## Sc3Pt3Zn2 in No. 193
r²SCAN results
mean atoms-in-molecules (AIM) basin volume for Sc: 11.5 Å³
mean atoms-in-molecules (AIM) basin volume for Pt: 27.5 Å³
mean atoms-in-molecules (AIM) basin volume for Zn: 13.0 Å³

## HfTiBr3Cl3 in No. 157, 1 + 1 superlattice
r²SCAN+D3(BJ) results
volume per atom: 27.4 Å3/atom

## Rb3SmCl6 in No. 14
r²SCAN+rVV10 results
remark: 4f levels left out
energy above the convex hull: 33 meV per atom
mass density: 3.05 g/cm³

## Tl2CoNp3O12 in No. 2
r²SCAN+U results
magnetic polarization J: 0.22 T

## CuBiW2O8 in No. 1
HSE06 results
volume per atom: 13.5 Å3/atom
expt.: volume 13.12 Å³/atom (diffraction)

## Y2Co2SnC in No. 71
r²SCAN results
interband contribution to ε2 at 0.5 eV: 36
interband contribution to ε2 at 0.75 eV: 26
interband contribution to ε2 at 1 eV: 22
interband contribution to ε2 at 1.25 eV: 16
interband contribution to ε2 at 1.5 eV: 15
interband contribution to ε2 at 2 eV: 17

## α-magnesium sulfate(112), outermost layer O, subsurface O and O
r²SCAN results
surface energy σ: 0.53 J m-2

## GaAlInB2N5 in No. 8, -2.4% biaxial strain in the (001) plane, other dimensions held
PBEsol results
static dielectric constant ε0: 11.9

## RbBSe3 in No. 14
r²SCAN+rVV10 results
modulus of elasticity in shear: 10.7 GPa
Young modulus: 27.0 GPa
Poisson's ratio σ: 0.26
mass density: 4.19 g/cm³
B: 18.3 GPa
universal anisotropic index: 1.6

## Na2TlOsBr8 in No. 10
HSE06 results
calculated bandgap: 1.02 eV

## Mg4Ag5 in No. 71
r²SCAN results
occupation n_4d per Ag atom: 9.9
mean energy of the filled silver 4d states measured from the Fermi level: -5.15 eV

## zirconium disulfide in No. 14
LDA results
volume per atom: 19.4 Å3/atom